Q: What does r2SCAN give for Li2AlReO6 (lithium aluminum rhenium oxide) in R3?
A: The density is 5.81 g/cm^3, the decomposition energy (negative if stable) is 83 meV atom⁻¹ and the cohesion energy is 5.44 eV atom⁻¹.

Q: What does r2SCAN give for MnPdGe (manganese palladium germanide) in P-62m?
A: The largest site-resolved magnetic moment is 3.90 Bohr magnetons, the saturation magnetic polarisation Js is 0.92 T, the absolute DOS spin polarization at EF is 1 % and the min(E_non-FM) − EFM is 9 meV per magnetic atom.
Measurements on it find a net moment of 1.17 μB/atom (at 6 K).